DFT results

VCoNiSi3 (space group R3m), Mn substituting for V, 1 in 4; GGA-PBEsol (remark: doubtful: the moment doesn't fit the electron count, so bands are partly filled on this k-mesh); total magnetization of the cell: 2.904 Bohr magnetons; highest spin moment of any atom: 2.920 Bohr magnetons
Ce1 O6 Te2 (space group P21/c); r²SCAN; total magnetic moment per atom: 0.00 Bohr magnetons per atom
Pb2BrCl3 (space group P21/m); r2SCAN+rVV10; V/N: 26.5 Å3/atom
β-HfF4; r²SCAN; formation energy from the elements: -4.07 eV atom⁻¹; vs measured: formation enthalpy = -1930 kJ/mol (298 K, fluorine bomb calorimetry)
CuInSSe (space group Cc), (010) surface, 4.0 Å film; GGA-PBE; E_surf: 0.28 J/m2
H1 Si1 Y1 (space group Cmcm), element: H; r2SCAN, harmonic; frequency of the lowest-lying optic mode at the Brillouin-zone centre (r²SCAN, imaginary taken as negative): 140 cm^-1; largest vibrational wavenumber at the Brillouin-zone centre (r2SCAN, LO shift omitted): 911 cm^-1; lowest cell-doubling phonon frequency (r2SCAN, negative if imaginary): 99 cm^-1; most negative vibrational frequency with the r2SCAN meta-GGA (0 if all frequencies are real): 0 cm^-1; highest r2SCAN phonon frequency: 978 cm^-1; r²SCAN mean phonon frequency: 450 cm^-1
Cd1 Pb1 Se2 (space group R-3m); PET-OMat-S (machine-learned potential) (remark: without LO-TO splitting); highest-frequency Γ mode without LO–TO splitting: 152 cm^-1
β-LaB5O9; r²SCAN; computed Eg^dir: 5.44 eV
Ni3C (space group P6322); GGA-PBEsol; formation energy from the elements: 0.01 eV atom⁻¹; vs measured: Ni3C (R-3c): formation enthalpy = 9.2 kcal/mol (298 K)
Bi4Te3Se3 (space group P-3m1); r2SCAN+rVV10; density ρ: 7.40 g/cc; decomposition energy ΔEd (compound minus competing phases): 5 meV/atom; energy of cohesion: 2.94 eV atom⁻¹
Mo2 Nb1 (space group I4/mmm); r²SCAN; bulk resistivity × MFP, directional mean: 8.579 10⁻¹⁶ Ω m²; in-plane ρ0 × λ (⊥ c): 8.054 10⁻¹⁶ Ω m²; ρλ figure of merit for c-axis transport: 9.863 10⁻¹⁶ Ω m²; Poisson's ratio (Voigt–Reuss–Hill average): 0.314; speed of sound (longitudinal, polycrystalline): 6.247 km s⁻¹; vt (polycrystal): 3.256 km s⁻¹
Rh3 Ti1 (space group Pm-3m); PW91; V/N: 14.3 Å3/atom; vs measured: volume = 13.96 Å³/atom (diffraction)
Ag1 Al1 Ru1 Ti1 (space group I-4m2); GGA-PBEsol; C44: 69.03 GPa; isotropically averaged Drude plasma energy: 4.290 eV; bare in-plane plasma frequency ωp,ab: 4.544 eV; intraband plasma energy for polarisation parallel to the c axis: 3.728 eV; bulk resistivity × MFP, directional mean: 11.50 10⁻¹⁶ Ω m²; in-plane ρ0 × λ (⊥ c): 9.695 10⁻¹⁶ Ω m²
Mn3 Se4 Te2 (space group P3m1); r2SCAN+rVV10; V/N: 22.6 Å3/atom
B1 N1 (space group F-43m), under an applied pressure of 6 GPa; RPBE; V/N: 5.9 Å3/atom; vs measured: B1 N1 (F-43m) at ambient pressure: volume = 5.91 Å³/atom (diffraction)
MgHg2MnTe4 (space group I-42m); r2SCAN+rVV10; m*_DOS,e: 0.13 m₀; electron effective mass in the lightest direction: 0.12 m₀; effective electron mass mn* in the direction of largest mass: 0.19 m₀; energy separation to the next conduction band at the CBM: 0.57 eV; density of states effective mass of holes mdh: 1.68 m₀; lowest hole effective mass in any crystal direction: 0.59 m₀
C15 LaRu2 (space group Fd-3m); r²SCAN (remark: the magnetic order is undecided); total magnetic moment per atom: 0.10 Bohr magnetons per atom
Ag1 Al1 Te2 (space group P-3m1), -1.5% (0001) biaxial strain; GGA-PBE; strain perpendicular to the (0001) plane: 1.403 %
H1 O1 Y1 (space group P4/nmm); r²SCAN; density ρ: 4.69 g/cc; decomposition energy ΔEd (compound minus competing phases): 10 meV/atom; energy of cohesion: 5.59 eV atom⁻¹
1T-HfSe2; r²SCAN; density ρ: 7.01 g/cc; energy of cohesion: 5.36 eV atom⁻¹; vs measured: density = 7.46 g/cm³
Ga2 Hf2 Sn1 (space group Fdd2); r²SCAN; computed Eg: 0.00 eV
FeHF4 (space group Imma); r2SCAN+U; total magnetic moment per atom: 0.00 Bohr magnetons per atom
Al1 Se1 (space group C2/m); r2SCAN+D3(BJ); density ρ: 3.350 g/cc; mean nearest-neighbor separation: 2.450 Å; average distance from Al to its 4 nearest neighbors: 2.485 Å
Nb6SnSb (space group Pm-3); GGA-PBEsol (remark: doubtful); electronic density of states near the Fermi level (within about 0.4 eV): 0.814 states/eV per atom